Calculated properties

Ba3SrTi2Re2O12 (Pn-3m) was studied in r2SCANh, where its computed VBM–CBM gap equals 0.71 eV. BaSbO₂Cl (Cmcm, no. 63) was studied in GW (G₀W₀@r2SCAN), where its computed VBM–CBM gap equals 4.85 eV. Within HSE06 hybrid DFT, Al₂Mo₃Ta₃C₄ (P-3m1, no. 164) is found to have a computed VBM–CBM gap of 0.00 eV. SnTe₃O₈ (Ia-3, no. 206) was studied in HSE06+D3, where its computed VBM–CBM gap equals 4.93 eV. Within HSE06 hybrid DFT, gallium orthotantalate (GaTaO₄) (Pbcn, no. 60) is found to have a computed VBM–CBM gap of 4.66 eV. As measured, GaTaO4 (P2/c) has a band gap of 4.61 eV (powder, diffuse reflectance). Within HSE06 hybrid DFT, GaBa₂SbO₆ (Fm-3m, no. 225) is found to have a computed VBM–CBM gap of 2.14 eV. MnBO3 (P21/m) was studied in r2SCAN+U, where its computed VBM–CBM gap equals 1.39 eV. NbCs₃H₈ (Cm, no. 8) was studied in HSE06 hybrid DFT, where its computed VBM–CBM gap equals 3.64 eV. InAl₄Ga₂P₇ (Cm, no. 8) was studied in DFT (PBEsol), where its computed VBM–CBM gap equals 1.21 eV. Within HSE06 hybrid DFT, Ba3Bi2S7 (C2/m) is found to have a computed VBM–CBM gap of 2.43 eV. Within HSE06 hybrid DFT, ThHTeBr (R3m, no. 160) is found to have a computed VBM–CBM gap of 2.58 eV. Within HSE06 hybrid DFT, Hf₄CaN₆ (Cmcm, no. 63) is found to have a computed VBM–CBM gap of 1.54 eV. PaOAt₂ (R3m, no. 160) was studied in HSE06 hybrid DFT, where its computed VBM–CBM gap equals 1.34 eV. Within HSE06 hybrid DFT, K4PdAs2S8 (P-1) is found to have a computed VBM–CBM gap of 2.74 eV. Mg₂Ge₂SeS₂Te₃ (Cm, no. 8) was studied in HSE03, where its computed VBM–CBM gap equals 0.23 eV. Mn₃MgSeSTe₂ (Cm, no. 8) was studied in PBEsol+DMFT, where its computed VBM–CBM gap equals 2.06 eV. Within HSE06 hybrid DFT, EuBr2·H2O (Pnma) is found to have a computed VBM–CBM gap of 3.47 eV. Within HSE06 hybrid DFT, Pb2ThCl8 (Cm) is found to have a computed VBM–CBM gap of 4.30 eV. Within HSE06 hybrid DFT, ScCsGeBr₆ (P312, no. 149) (shear strain of +1.5% between the [11-20] and [0001] directions) is found to have a computed VBM–CBM gap of 3.90 eV. Within HSE06 hybrid DFT, NaCsF₂ (Cmcm, no. 63) is found to have a computed VBM–CBM gap of 7.79 eV. Within HSE06 hybrid DFT, C₁₆H₁₂N₂S₃ (P-1, no. 2) is found to have a computed VBM–CBM gap of 4.19 eV. Within HSE06 hybrid DFT, CaLaMgAl₂Si₃O₁₃H (P2₁/m, no. 11) is found to have a computed VBM–CBM gap of 6.92 eV. MgGa2Se2STe (P1) was studied in DD-r2SCANH+SOC, where its computed VBM–CBM gap equals 3.13 eV. Within QSGW, HgMgAg₂F₆ (R-3, no. 148) is found to have a computed VBM–CBM gap of 5.62 eV. Within r2SCAN meta-GGA, FeRb₂F₅ (P4/mmm, no. 123) (+3% uniaxial deformation along [001]) (remark: doubtful: two programs disagree under PBEsol) is found to have a computed VBM–CBM gap of 2.22 eV. ZrTaTiSi6 (P2) was studied in SCAN+rVV10, where its computed VBM–CBM gap equals 0.00 eV. MnV₂Si₆ (C222, no. 21) was studied in r2SCAN meta-GGA, where its computed VBM–CBM gap equals 0.00 eV. Within rSCAN, HgBeSi₂As₄ (I-4, no. 82) is found to have a computed VBM–CBM gap of 1.31 eV. Within r2SCAN+U, Co₆OF₁₁ (Amm2, no. 38) is found to have a computed VBM–CBM gap of 1.56 eV. NbBi₁₅Lu₁₆O₄₈ (P1, no. 1) was studied in HSE06 hybrid DFT, where its computed VBM–CBM gap equals 1.44 eV. C₁₀H₉N₃O₂S (P-1, no. 2) was studied in HSE06 hybrid DFT, where its computed VBM–CBM gap equals 3.88 eV. Within r2SCAN meta-GGA, AuAgY₃ (Cmcm, no. 63) is found to have a computed VBM–CBM gap of 0.00 eV.